First-principles data

CaFe4Ga8 (space group I4/mmm) by r2SCAN -> states at the Fermi level per eV per atom of its element (Ca 3d) 0.26, states at the Fermi level per eV per atom of its element (Fe 3d) 0.98, states at the Fermi level per eV per atom of its element (Ga 4s) 0.043, states at the Fermi level per eV per atom of its element (Ga 4p) 0.17
Sc2GaN3 (space group I4/mmm), at 3 GPa by HSE06 -> volume 10.7 Å³/atom
calcium dodecahydro-closo-dodecaborate (space group C2/c, #15) by HSE06 -> electronic permittivity 3.02, refractive index 1.74, birefringence 0.026, reflectance below the gap 0.073, electronic polarisability 22.2 Å³ per formula unit
Hf₂Ir₂CoNiAl₂ (space group P4̄m2, #115) by mBEEF -> magnetic moment 0.15 μB/atom
TlCrSnS₄ (thallium chromium tin sulfide) (space group Pm, #6) by r2SCAN+rVV10 shifted to the HSE06 gap -> refractive index at long wavelengths 2.72, electronic permittivity 7.40, refractive index at 589 nm 3.09, birefringence at long wavelengths 0.096, birefringence at 589 nm 0.158, onset of direct absorption at 1 per μm 2.27 eV
KBe2(BO3)F2 (space group R32) by HSE06 -> theoretical least direct gap 8.13 eV, theoretical band gap with spin-orbit coupling 8.12 eV [expt.: optical gap 8.43 eV (UV absorption edge), optical gap 8.45 eV (UV absorption edge)]
Zr₃Pt₂AuAl₃ intermetallic (space group P6̄2m, #189) by r2SCAN -> plasma frequency 2.71 eV, rms Fermi velocity 3.36 ×10⁵ m/s, resistivity times mean free path 25.0 ×10⁻¹⁶ Ω m², lowest plasma frequency 1.95 eV, highest plasma frequency 3.79 eV, resistivity times mean free path along best axis 12.9 ×10⁻¹⁶ Ω m²
Ta₄NiSi (tantalum nickel silicide) (space group P4/mcc, #124) by r2SCAN -> electrons per atom (filled shells, Ta 5d) 4.1, band centre from the Fermi level (filled shells, Ta 5d) -2.29 eV, electrons per atom (filled shells, Ni 3d) 8.7, band centre from the Fermi level (filled shells, Ni 3d) -2.94 eV, electrons per atom (filled shells, Si 3p) 3.0, band centre from the Fermi level (filled shells, Si 3p) -4.33 eV